Calculated properties

Formula; Symmetry; Case; measured; Functional; Remark; Result
As1 Hf2 N1 O1; P3m1, trigonal; -; -; r²SCANh; -; E_form -2.16 eV/atom
ordered Zr0.25Ti0.75N; Pm-3m, cubic; -; -; r2SCAN; -; volume 10.2 Å^3/atom
Al2 Ru1 Tc1; P4/nmm, tetragonal; -; -; r2SCAN; -; electrical resistivity at 300 K 23.9 μΩ-cm
NaLa2IrO6; P21/c; -; -; PBE; -; "mass per unit volume 7.13 g/cm^3; energy above the convex hull of competing phases -28 meV/atom; cohesive energy of the solid 5.83 eV/atom; density of states at the Fermi energy 0.54 per eV per atom"
In2 Mg1 P4 Sn1; P-42m, tetragonal; -; -; r²SCAN+rVV10; -; "calculated Kane energy at the minimum direct band gap 2.52 eV; calculated blueshift of the optical absorption onset from the electronic band gap 0.15 eV"
fcc sodium; -; -; Na (Im-3m): volume = 37.98 Å³/atom (78 K, diffraction); PET-OMAD-S (machine-learned potential); -; volume 36.4 Å^3/atom
cesium metatitanate; Cmcm, orthorhombic; -; -; r2SCAN; -; E_form -2.60 eV/atom
wurtzite mercury sulfide; -; -; "HgS (P3121): linear thermal expansion coefficient = 18.1 10⁻⁶/K (in the basal plane, 293 to 473 K); HgS (zincblende, F-43m): linear thermal expansion coefficient = 7.7 10⁻⁶/K (300 K)"; PBEsol; doubtful; "average linear CTE at room temperature 3.029 ppm/K; linear thermal expansivity normal to the c-axis at room temperature 0.923 ppm/K"
Rb1 S2 Tl1; I4/mcm, tetragonal; carriers: electrons; -; PBEsol, with HSE06's band energies; -; "μ_n from full matrix elements, maximum over axes 150 cm²/Vs; μ_n in the basal plane of a hexagonal, trigonal or tetragonal structure 82 cm²/Vs; mobility of electrons parallel to the crystallographic c axis 150 cm²/Vs; n-type weighted mobility μ_n(m_d*/m_0)^(3/2) 22 cm²/Vs; electron transport relaxation time τ_e 21 fs; absolute value of the Seebeck coefficient S at n = 10¹⁸ cm⁻³ (n-type, same model) 330 μV/K"
Fe2 Mn2 N1; P4/mmm, tetragonal; -; -; r2SCAN; -; volume 11.7 Å^3/atom
sodium hexachlorotitanate(III); P21/c, monoclinic; -; -; r2SCAN; -; "mass per unit volume 2.39 g/cm^3; energy above the convex hull of competing phases 4 meV/atom; cohesive energy of the solid 3.59 eV/atom"
ordered W0.25Mo0.75Te2; P-6m2, hexagonal; -1% uniaxial strain parallel to [11-20]; -; HSE06@PBE; -; calculated VBM–CBM gap 1.10 eV
gallium arsenide; -; (110)-cut slab, slab thickness of about 8 Å; -; LDA; -; calculated minimum vertical band gap 1.240 eV
ordered Cs0.5Li0.5Au; I-4m2, tetragonal; -; -; PBE; -; volume 31.2 Å^3/atom
NaTl-type LiZn; Fd-3m; (111) surface, 10.5 Å film; -; PBEsol; -; "avg. NN distance r_NN 2.560 angstrom; geometric slab thickness excluding atomic radii 9.226 angstrom; minimum atomic pair distance r_min 2.536 angstrom"
ordered Sn0.5Si0.5O2; Cmmm, orthorhombic; under biaxial strain of -3% in the (100) plane; -; SCAN; -; calculated VBM–CBM gap 3.35 eV
zinc selenide; Cmc21, orthorhombic; -; ZnSe (F-43m): volume = 22.55 Å³/atom (diffraction); Stillinger-Weber (force field); -; volume 22.8 Å^3/atom
Hf4NbC3N2; Imm2; (010) surface, 9.0 Å film; -; PET-OMAD-S (machine-learned potential); -; surface energy per unit area 1.69 J/m²
Ba2PdBi; Fm-3m; (110) surface; -; r2SCAN; -; surface energy per unit area 0.18 J/m²
ordered Ba0.5Sr0.5Be2As2; P4/mmm, tetragonal; -; -; HSE06; -; calculated lowest direct bandgap 0.73 eV
Ag1 F5 Mg1; C2/c, monoclinic; -; -; r2SCAN; -; "energy above the convex hull of competing phases 112 meV/atom; cohesive energy of the solid 3.48 eV/atom"
Ag1 Na1 Te1; Pnma, orthorhombic; -; -; DD-r²SCANH with spin-orbit coupling; -; bandgap difference (lowest direct − fundamental, DD-r2SCANH) 0.00 eV
Ag1 Sr3; Pm-3m, cubic; -; -; PBE; doubtful: the cell and its end members may not have kept one structure; ΔE_mix vs. Fm-3m Sr and Fm-3m Ag 28.91 meV/atom
Ba3 O9 Os2; R3m, rhombohedral; -; -; PBE; -; E_form -1.90 eV/atom